Calculated properties

- Sc₁₂Co₆Ga [Im3̄]: r2SCAN B0 76 GPa
- GaSiAsSe [R3m]: r2SCAN B0 25 GPa
- MnRh₄Ga₅ [P4/mmm]: r2SCAN B0 170 GPa
- In₂AlGaB₂N₆ [P1]: PET-OMat-S (machine-learned potential) B0 151 GPa
- TiTe₃ [P4/mmm], lattice fixed to that of SnTe₃: MACE-MPA-0 (machine-learned potential) B0 29 GPa
- Co3Al4 [R-3m]: PET-OMat-S (machine-learned potential) B0 145 GPa
- CsHgSbCl₆ [P312]: PBEsol B0 14 GPa
- InV₂O₆ [P1̄]: r2SCAN B0 140 GPa
- CuBe₂AlO₄ [P3̄m1]: r2SCAN B0 206 GPa
- Sr₃RuO₆ [R3̄]: r2SCAN B0 98 GPa
- Mg₄V₂O₉ [P3̄c1]: r2SCAN B0 169 GPa
- Cu₂FeSiS₄ [I4̄2m]: SevenNet-l3i5 (machine-learned potential) (remark: not the ground state) B0 80 GPa
- ZrN [P6₃/mmc]: r2SCAN B0 254 GPa; vs measured: ZrN (Fm-3m): bulk modulus 216 GPa (single crystal, from measured single-crystal elastic constants)
- La₂AgPt₅Al₄ [Cmmm]: PBEsol B0 147 GPa
- ErPtAl [Pnma]: r2SCAN B0 127 GPa
- RhNbO₄ [I4₁md]: r2SCAN B0 240 GPa
- Ni2MnSbO6 [P1]: r2SCAN+U B0 188 GPa
- Ta2Nb2AsSb3 [Pmm2]: PBEsol B0 151 GPa
- C₂₂H₁₀Br₂F₄ [P1̄]: r2SCAN+rVV10 B0 12 GPa
- Al₂O₃ [R3̄]: PET-OMAD-S (machine-learned potential) B0 194 GPa; vs measured: Al2O3 (phase not stated): bulk modulus 252 GPa (300 K)
- Nb₄Cu₃Rh [Pmmm]: PBEsol B0 196 GPa
- CsSnSe3 [P-1]: r2SCAN+rVV10 B0 17 GPa
- RbNaSe [P4/nmm]: r2SCAN+rVV10 B0 23 GPa
- WOF₃ [P2₁2₁2₁]: r2SCAN+U B0 37 GPa
- Ti₄Ni₃PtGe₄ [P4̄3m]: PBEsol B0 161 GPa
- YIn₂CrS₆ [R3]: r2SCAN B0 84 GPa
- L12 Cu₃Ag [Pm3̄m]: r2SCAN B0 143 GPa
- NaHg₁₁Zn₅RuO₁₈ [P1]: r2SCAN B0 35 GPa
- La₄RuPd₂ [C2/m]: r2SCAN B0 50 GPa
- SrTaO₂N [Cc]: r2SCAN B0 163 GPa
- LiSmS₂ [R3̄m]: MACE-MPA-0 (machine-learned potential) B0 44 GPa
- sillenite Bi₁₂GeO₂₀: r2SCAN B0 62 GPa; vs measured: bulk modulus 63.3 GPa